Computed values

Compound	Symmetry	Case	Method	Remark	Result	lab value
Ag₃Au₄In	I4/mmm	-	DFT-HSE06	-	calculated band-gap energy 0.00 eV	-
Ba₄CoCuAg₂N₂	I4/mmm	-	DFT-r2SCAN	without LO-TO splitting	ω_max(Γ) 783 cm⁻¹	-
NiAs-type NiS	-	-	DFT-r2SCAN	doubtful	Fermi velocity averaged over the Fermi surface 3.511 10⁵ m/s	-
MgCu₂SnSe₄	P4̄2m	-	DFT (LDA)	-	calculated band-gap energy 0.00 eV	-
Hf₂Ga₂Al	Fdd2	-	DFT-HSE06	-	calculated band-gap energy 0.00 eV	-
Sc₂(CN₂)₃	R3̄c	-	DFT-r2SCAN	-	average Sc Bader charge 2.10 e; average C Bader charge 1.84 e; average N Bader charge -1.62 e	-
B2 TiFe	-	-	BLYP	-	heat of formation -0.44 eV per atom	formation enthalpy -45 kJ/mol (at 298 K, by solution calorimetry)
KSrMnCl₆	C2/c	-	DFT-HSE06	-	magnitude of the largest Mn magnetic moment within atomic spheres 3.76 Bohr magnetons	-
β-AgI	-	-	r2SCAN+rVV10	-	Ag RMS displacement per axis at 0 K 0.065 angstrom; I RMS displacement per axis at 0 K 0.054 angstrom	-
Ru	P63/mmc	-	DFT-r2SCAN	-	directionally averaged linear thermal expansion coefficient αL at 1000 K 8.9 ×10⁻⁶ K⁻¹; directionally averaged linear thermal expansion coefficient αL at 1300 K 9.1 ×10⁻⁶ K⁻¹	-
Na₂TlNpBr₆	R3	-	DFT-HSE06	-	calculated direct band gap 3.80 eV	-
ZrSnO4	C2/c	electrons	HSE06 + SOC	-	(PF/τ)_max (300 K) 7.1 ×10¹⁰ W/(m K² s); (PF/τ)_max (600 K) 19 ×10¹⁰ W/(m K² s); (PF/τ)_max (900 K) 34 ×10¹⁰ W/(m K² s)	-